Formula, Space group, Case, Theory, Remark, Result, lab value
rock-salt lead polonide, -, mobile electrons, HSE06+SOC, -, Seebeck coefficient α for a doping density of 1e+18/cm³ at 300 K 62 μV K⁻¹; Seebeck coefficient α for a doping density of 1e+19/cm³ at 300 K 31 μV K⁻¹; Seebeck coefficient α for a doping density of 1e+20/cm³ at 300 K -83 μV K⁻¹; Seebeck coefficient α for a doping density of 1e+21/cm³ at 300 K -29 μV K⁻¹, -
tetragonal Sr4YbF10, "I4/mmm, tetragonal", -, r2SCAN meta-GGA, -, N_4d(EF) of Sr in states/(eV·Sr atom) 0.001; N_5d(EF) of Yb in states/(eV·Yb atom) 0.001; N_4f(EF) of Yb in states/(eV·Yb atom) 2.04; N_2p(EF) of F in states/(eV·F atom) 0.001, -
orthorhombic NbMnCoPt, "Pmmm, orthorhombic", -, r²SCAN+SOC, -, μ_orb of Nb (spins ∥ c) -0.021 Bohr magnetons; Nb orbital moment for magnetization along the b axis -0.019 Bohr magnetons, -
tetragonal In4As3S, "I-42m, tetragonal", -, r2SCAN meta-GGA, -, median phonon energy weighted by contribution to the resistivity at 77 K 6.4 meV, -
cubic Zr6PtIn, "Pm-3, cubic", -, r2SCAN meta-GGA, -, bulk modulus 117 GPa, -
C14H13BrF4N2O, P-1, -, r²SCAN+rVV10 shifted to the HSE06 gap, -, "threshold energy for direct absorption of 1 per micrometer 4.34 eV; calculated energy difference ΔE (absorption onset minus band gap) 0.26 eV; threshold energy for direct absorption of 10 per micrometer 4.40 eV; linear absorption coefficient (direct transitions, 589 nm) 0.00 per μm; ideal solar cell efficiency for a 0.5 μm thick absorber with direct absorption only 0.0 %", -
orthorhombic AgB3O5, "Pna2_1, orthorhombic", -, r2SCAN meta-GGA, signs depend on the cell's orientation, clamped-ion electro-optic coefficient r51 0.55 pm/V; clamped-ion electro-optic coefficient r13 0.52 pm/V; clamped-ion electro-optic coefficient r33 0.38 pm/V; clamped-ion electro-optic coefficient r42 -0.28 pm/V; clamped-ion electro-optic coefficient r23 -0.26 pm/V, -
rhombohedral Hf2Te3, "R-3, rhombohedral", -, HSE06 hybrid DFT, -, calculated E_gap 0.00 eV, -
TaRu2Ge, Fm-3m, -, DFT (PBEsol), -, "density of electronic states g(E) within roughly 0.2 eV on either side of the Fermi level 1.345 states/eV per atom; mean Fermi speed 2.019 10⁵ m/s; unscreened plasma energy averaged over polarisation directions 3.842 eV; bulk resistivity × MFP, directional mean 9.988 10⁻¹⁶ Ω m²", -
tetragonal MgAl8, "I4/mmm, tetragonal", -, r2SCAN meta-GGA, -, reflectance dip wavelength 720 nm; reflectance at the dip minimum 81 %, -
cubic niobium monoxide (NbO), "Pm-3m, cubic", -, MN12-SX, -, density of electronic states g(E) within roughly 0.2 eV on either side of the Fermi level 0.243 states/eV per atom, -
Co2Ni13, P-1, -, r2SCAN meta-GGA, "metallic, and in good metals electrons carry most of the heat", B/G 2.03; longitudinal wave velocity 6.27 km/s; transverse acoustic velocity 3.42 km/s; mean acoustic wave velocity 3.81 km/s; θD 518 K; minimal lattice thermal conductivity (k_min) 1.5 W/(m K), -
tetragonal ordered Mg0.2Cd0.8O, "I-4, tetragonal", -, r2SCAN meta-GGA, -, magnetization M 0.00 μB/atom, -
rock-salt NaCl, -, ε_biax = +2.4% in the (110) plane, rSCAN, -, volume 22.2 Å³ per atom, "unstrained NaCl (Fm-3m): volume = 21.99 Å³/atom (293 K, diffraction)"
Sr2CaPt9, R-3m, -, r2SCAN meta-GGA, -, small-sphere absorption in water over the 400–700 nm range 18 μm²/μm³; small-sphere absorption in water over the 700–1350 nm range 4.0 μm²/μm³, -
orthorhombic La2Zn5Ga3, "Ibam, orthorhombic", -, r²SCAN with the coupling to phonons, -, electronic heat capacity coefficient γel (r2SCAN functional) 9.77 mJ/(mol K²), -